Q: What does r²SCAN give for Hf2Cr3Si (space group #166)?
A: The volume is 14.9 Å³/atom.

Task: estimate the r2SCAN+U+rVV10 result for Cs2WI2Cl4 (space group #139).
Answer: volume 34.3 Å³/atom

Task: estimate the GFN1-xTB (tight binding) result for Nb6V (space group #12).
Answer: volume 17.2 Å³/atom

Task: estimate the r²SCAN result for HfNbMn4 (space group F-43m).
Answer: volume 15.5 Å³/atom

Q: What does r²SCAN give for LaZn2GaAl (space group #44) (-0.5% biaxial strain parallel to (001))?
A: The volume is 19.5 Å³/atom.

Q: What does r²SCAN give for ScZrAl19B42 (space group #6)?
A: The volume is 8.7 Å³/atom.

Task: estimate the r²SCAN result for Pt4Cu3Ge (space group #139).
Answer: volume 13.7 Å³/atom

Task: estimate the SG4 result for CaYAu2Ge2 (space group #164).
Answer: volume 20.8 Å³/atom

Task: estimate the PBEsol result for Pd3Au2Ga2 (space group #12).
Answer: volume 15.6 Å³/atom

In the lab, unstrained MoGe2 (Pnma) shows a volume of 15.65 Å³/atom (diffraction).
Task: estimate the HSEsol result for beta-MoGe2 (uniaxial strain ∥ [001]: +1.6%).
Answer: volume 14.7 Å³/atom

Experimentally, AgGaSe2 (I-42d) has a volume of 24.42 Å³/atom (diffraction).
Task: estimate the r²SCAN result for chalcopyrite AgGaSe2 (space group I-42d).
Answer: volume 24.9 Å³/atom

Task: estimate the r²SCAN result for Mn2Pd6Sb (space group #12).
Answer: volume 15.6 Å³/atom